Q: What does PBEsol give for intermetallic Fe6Ga3AlV2 [Immm, no. 71]?
A: The volume is 11.3 Å^3/atom.

Q: What does r2SCAN+rVV10 give for Pb4AtI7 [Cm, no. 8]?
A: The volume is 42.7 Å^3/atom.

Q: What does PBEsol give for intermetallic Hf2Co [P-3m1, no. 164]?
A: The volume is 17.3 Å^3/atom.

Task: estimate the r2SCAN result for intermetallic Zr2MoAu [Fm-3m, no. 225].
Answer: volume 19.1 Å^3/atom

Task: estimate the r2SCAN result for intermetallic MgNi3Zn4 [P4/mmm, no. 123].
Answer: volume 12.7 Å^3/atom

Task: estimate the HSE06+D3(BJ) result for C5P4 [R3c, no. 161] (at 0.5 gigapascals).
Answer: volume 19.5 Å^3/atom

Q: What does PBEsol give for intermetallic Be2Hf [P6/mmm, no. 191] (+2.25% axial strain in the [11-20] direction)?
A: The volume is 13.0 Å^3/atom.

Task: estimate the PBEsol result for scandium rhodium cobalt silicide (ScRhCoSi2) [C2, no. 5] (+1% axial strain in the [100] direction).
Answer: volume 14.3 Å^3/atom

Q: What does r2SCAN give for intermetallic NiPt3 [P4/mmm, no. 123]?
A: The volume is 14.2 Å^3/atom.

Q: What does r2SCAN+rVV10 give for SnGe2O5 [P-1, no. 2]?
A: The volume is 11.6 Å^3/atom.

Q: What does r2SCAN+rVV10 give for Au2Cs6ClF3 [C2/m, no. 12]?
A: The volume is 32.5 Å^3/atom.

Task: estimate the r2SCAN+rVV10 result for (NH4)2Zn5(HPO3)6·4H2O [P-1, no. 2].
Answer: volume 10.3 Å^3/atom
In the lab, (NH4)2Zn5(HPO3)6·4H2O (P-1) shows a volume of 10.79 Å³/atom (293 K, diffraction).

Task: estimate the B1WC result for NaSrHfNbO6 [F-43m].
Answer: volume 12.9 Å^3/atom

Q: What does r2SCAN give for yttrium palladium arsenide (YPd4As2) [Cmmm, no. 65]?
A: The volume is 17.5 Å^3/atom.

Task: estimate the PBEsol result for PtBaTeO6 [P312, no. 149].
Answer: volume 15.3 Å^3/atom

Q: What does revPBE give for Ni3Sn4 [C2/m]?
A: The volume is 18.7 Å^3/atom.
In the lab, Ni3Sn4 (C2/m) shows a volume of 17.86 Å³/atom (diffraction).

Task: estimate the HSE06 result for NiAgCu3Al2 [Cm].
Answer: volume 13.1 Å^3/atom

Q: What does r2SCAN give for magnesium manganese ruthenium nitride (Mg2MnRuN4) [P-1, no. 2]?
A: The volume is 9.4 Å^3/atom.

Task: estimate the PBEsol result for SrSnO3 [R-3c].
Answer: volume 13.3 Å^3/atom
In the lab, SrSnO3 (Pnma) shows a volume of 13.07 Å³/atom (diffraction).

Task: estimate the r2SCAN result for CaSi2O5 [P-1].
Answer: volume 10.3 Å^3/atom
Experimentally, CaSi2O5 (C2/c) has a volume of 10.00 Å³/atom (diffraction).

Task: estimate the r2SCAN result for CsCl-type TiNi (at 16 gigapascals).
Answer: volume 12.3 Å^3/atom
As measured, TiNi (P21/m) at ambient pressure has a volume of 13.64 Å³/atom (diffraction).

Task: estimate the PET-MAD-S 1.6 (machine-learned potential) result for aluminum vanadate [Cmcm, no. 63].
Answer: volume 10.8 Å^3/atom

Task: estimate the LDA result for titanium aluminum carbide (Ti6Al2C) [Fm-3m, no. 225] (remark: doubtful).
Answer: volume 14.7 Å^3/atom

Task: estimate the r2SCAN result for HgTe [P42/mnm].
Answer: volume 37.6 Å^3/atom
In experiments on HgTe (F-43m), the volume is 33.50 Å³/atom (diffraction).